Computed values

Formula & Space group & System & Method & Remark & Result & lab value \\
\hline
amorphous Er0.9Si0.1O1.13N0.28 on GaN & - & - & r2SCAN with hybrid band edges & a learned potential made the glass; 4f levels left out & ΔE$_v$ (barrier for holes) -0.693 eV & - \\
V4AuGa & Cmmm & - & r2SCAN & - & n(Ga 4p) per atom summed over filled states 2.7; occupied Ga 4p band center relative to the Fermi level -3.01 eV & - \\
Cr-Mn-Pd-Ga compound CrMnPd$_4$Ga$_2$ & P4/mmm & - & r2SCAN & - & Cr 3d partial density of states at the Fermi level per eV per Cr atom 0.27; Mn 3d partial density of states at the Fermi level per eV per Mn atom 0.19; Pd 4d partial density of states at the Fermi level per eV per Pd atom 0.24; Ga 4s partial density of states at the Fermi level per eV per Ga atom 0.038; Ga 4p partial density of states at the Fermi level per eV per Ga atom 0.46 & - \\
I4/mcm SrS2(112) on P63/mmc WSe2(0001) & - & - & r2SCAN+rVV10 & - & ideal work of separation 0.41 J m⁻²; shortest film–substrate distance 2.97 angstrom; interface dipole (ID) -0.13 eV & - \\
scandium niobium carbide ScNb$_5$C$_6$ & C2/m & - & r2SCAN & - & Sc-site V$_{zz}$ -0.25 ×10²¹ V/m²; η of the EFG at Sc 0.27; absolute value of the nuclear quadrupole coupling constant of scandium 1.35 MHz; frequency of the uppermost Sc NQR line 0.287 MHz & - \\
Sc-Pt-Zn compound Sc$_6$PtZn$_3$ & P2$_1$/m & - & r2SCAN & - & Drude plasma energy ħΩ_p 1.54 eV; v$_F$,rms 1.63 ×10⁵ m/s; bulk resistivity × electron mean free path 37.3 ×10⁻¹⁶ Ω m²; smallest principal plasma frequency 1.36 eV; largest principal plasma frequency 1.67 eV; ρλ along the most favorable axis 31.2 ×10⁻¹⁶ Ω m² & - \\
Ca-Cu-Ga compound Ca$_5$CuGa$_4$ & P4/mmm & - & r2SCAN & - & mean Bader charge on calcium atoms 1.30 e; mean Bader charge on copper atoms -1.28 e; mean Bader charge on gallium atoms -1.30 e & - \\
rubidium magnesium chloride RbMg$_2$Cl$_5$ & Cmcm & - & r2SCAN & - & non-SOC r2SCAN band gap 5.55 eV & - \\
Ba$_2$(O$_2$)F$_2$ (001) & C2/m & outermost layer F, subsurface Ba, from the bulk band edges & HSE06 & - & valence band maximum below the vacuum level 5.32 eV & - \\
cesium manganese sulfide CsMnS$_2$ & C2/m & - & r2SCAN + SOC & - & magnetocrystalline anisotropy constant 0.73 MJ/m³; magnetocrystalline anisotropy energy 0.53 meV per magnetic atom & - \\
barium magnesium aluminum nitride BaMg$_2$Al$_2$N$_4$ & Cm & - & r2SCAN & signs depend on the cell's orientation & piezoelectric strain coefficient d$_{31}$ -0.8 pC/N; piezoelectric strain coefficient d$_{32}$ 0.0 pC/N; piezoelectric strain coefficient d$_{33}$ 0.2 pC/N; piezoelectric strain coefficient d$_{35}$ -1.6 pC/N & - \\
Fe-Co-Ga compound Fe$_2$CoGa & P4/mmm & - & r2SCAN & - & total magnetic moment per atom 1.72 μ_B/atom & Fe2CoGa (L2_1, Fm-3m): saturation moment per atom = 1.27 μB \\
scandium indium oxide ScInO$_3$ & Pnma & - & r2SCAN & - & absolute value of the nuclear quadrupole coupling constant of indium 239 MHz; frequency of the uppermost In NQR line 39.4 MHz & - \\
Ba3MgUS6 & R-3c & - & r2SCAN+rVV10 & - & ΔH$_f$ -2.21 eV per atom & - \\
Pt-Ni compound Pt$_4$Ni$_5$ & I4/m & - & PBEsol+DMFT & - & largest local d moment surviving at long times in the paramagnet 0.643 Bohr magnetons; max. instantaneous d moment 1.059 Bohr magnetons & - \\
strontium rhodium platinum antimonide Sr$_2$RhPt$_3$Sb$_4$ & P$\bar{4}$m2 & - & r2SCAN & - & density 9.69 g/cm³ & - \\
neodymium titanium antimonide NdTi$_5$Sb & I4/mmm & - & r2SCAN & 4f moments left out; the magnetic order is undecided & total magnetic moment per atom 0.08 μ_B/atom & - \\
cesium gold arsenide Cs$_2$AuAs & Cmcm & - & PBEsol+D3(BJ) & doubtful: it relaxed to a cell whose proportions differ from the given one's by over 8% & G$_H$ 11.60 GPa; Hill Young's modulus E$_H$ 30.77 GPa; Voigt-Reuss-Hill Poisson ratio ν$_{VRH}$ 0.327; v$_L$ (polycrystal) 2.519 km s⁻¹; polycrystalline transverse sound velocity 1.278 km s⁻¹; Debye temperature from elastic wave velocities 135.1 K & - \\
K$_2$BeSiSe$_4$ & Fddd & - & r2SCAN+rVV10 & - & E_above_hull 34 meV/atom; atomization energy per atom 3.72 eV per atom; density 3.29 g/cm³ & - \\
SrGaInS4 & P4/nbm & - & SevenNet-0 (machine-learned potential) & - & ΔH$_f$ -1.06 eV per atom & - \\
Hf-V-Rh-Zn compound HfVRh$_4$Zn$_2$ & P4/mmm & - & r2SCAN & - & density 11.2 g/cm³ & - \\
potassium tantalum oxide KTaO$_3$ & Pm$\bar{3}$m & -1% (110) biaxial strain & DD-PBE0 & - & calculated direct band gap 4.269 eV & unstrained KTaO3 (Pm-3m): smallest direct gap = 4.35 eV (single crystal, spectroscopic ellipsometry) \\
TeSe$_5$ & C2 & I substituting for Se (I$_{Se}$), Wyckoff position 4c at (0.11, 0.61, 0.34) & r2SCAN+rVV10 with HSE06 band edges & - & zero-phonon line for hole capture in charge state 0 0.85 eV; d$_{FC}$ (hole capture, initial charge state 0) 0.33 eV; mean energy of the phonons coupled to hole capture by a centre of charge 0 9 meV; Huang–Rhys factor (lower bound) for hole capture in the 0 charge state 36.5; classical hole capture barrier from the configuration coordinate diagram (initial charge 0) 0.20 eV; emission maximum assuming radiative hole capture by a center of charge 0 0.51 eV & - \\
indium magnesium selenide In$_8$MgSe$_7$ & Cm & middle dopant pair & HSE06 & doubtful: it includes the strain energy of another functional's geometry & pair binding energy (negative = bound) -0.727 eV & - \\
strontium manganese ruthenium oxide Sr$_6$Mn$_2$RuO$_{12}$ & C2/m & - & r2SCAN+U & - & d ln M/d ln V 0.42; hydrostatic bulk modulus 130 GPa & - \\
GeS2 & I-42d & +3% biaxial strain in the (001) plane & r2SCAN & - & atomic volume 24.9 A^3/atom & unstrained GeS2 (I-42d): volume = 22.88 Å³/atom (diffraction) \\
tin niobium oxide SnNb$_3$O$_6$ & P6$_3$/mcm & - & r2SCAN & - & ΔH$_f$ -2.31 eV per atom & - \\
lanthanum scandium rhodium phosphide La$_2$ScRh$_4$P$_3$ & P$\bar{4}$m2 & - & r2SCAN & - & G 51.4 GPa; Young's modulus (Y) 138 GPa; Poisson ratio 0.34; density 7.77 g/cm³; hydrostatic bulk modulus 144 GPa; universal elastic anisotropy index 0.49 & - \\
Pd-Zn compound Pd$_7$Zn & Fm$\bar{3}$m & - & r2SCAN & - & atomic volume 14.7 A^3/atom & - \\
silver gallium sulfide AgGaS$_2$ & R$\bar{3}$m & - & r2SCAN & - & density 4.920 g/cm³; average distance from each atom to its closest neighbor 2.378 angstrom; lattice parameter a 3.586 angstrom; lattice constant c 21.97 angstrom; average of the 4 shortest interatomic distances from the S site 2.425 angstrom & AgGaS2 (chalcopyrite, I-42d): density = 4.72 g/cm³ (X-ray) \\
rubidium cobalt chloride Rb$_2$CoCl$_4$ & Pnma & - & r2SCAN+U+rVV10 & - & electron density-of-states effective mass 5.1 m_e; effective density of states in the conduction band at 300 K 2.9e+20 per cm³; energy separation to the next conduction band of the same spin 0.00 eV; exchange splitting between the conduction band minima of the two spin channels 0.07 eV; effective mass of holes 9.5 m_e; valence-band density-of-states effective mass 4.4 m_e & - \\
Mn$_3$Fe(PO$_4$)$_4$ & Cm & - & r2SCAN+U & - & electron density-of-states effective mass 4.4 m_e; effective density of states in the conduction band at 300 K 2.3e+20 per cm³; energy separation to the next conduction band of the same spin 0.25 eV; exchange splitting between the conduction band minima of the two spin channels 0.00 eV; effective mass of holes 2.0 m_e; valence-band density-of-states effective mass 3.5 m_e & - \\